Crystal; Space group; System; Theory; Remark; Calculated smallest direct gap [eV]; experimental value
SnS2 (stannic sulfide); R-3m, No. 166; +1.2% uniaxial strain parallel to [1-100]; r2SCAN meta-GGA; -; 1.743; unstrained SnS2 (P-3m1): smallest direct gap 2.88 eV (optical measurement)
InBr3 (indium tribromide); C2/m, No. 12; 2D sheet, 2L; GW (G0W0 from PBEsol); -; 5.023; -
WSTe; -; 2D sheet, parallel-stacked bilayer, S on top of W; r2SCAN meta-GGA; doubtful: the gap is so narrow that the bands may be crossed or inverted; 0.447; -
Zn4S2SeTe; Pm, No. 6; biaxially strained by -2.4% in the (001) plane; rSCAN; -; 1.020; -